First-principles data

Formula, Symmetry, measured, Method, Computed E_gap [eV]
C₅H₉N₅S, "P2₁/c, no. 14", -, HSE06, 4.46
RbHg₂O₂, "P1̄, no. 2", -, r2SCAN, 1.82
In₂SbP, "P4̄m2, no. 115", -, evGW0, 0.47
honeycomb lithium iridate, -, band gap 0.34 eV (optical conductivity onset), AM05, 0.25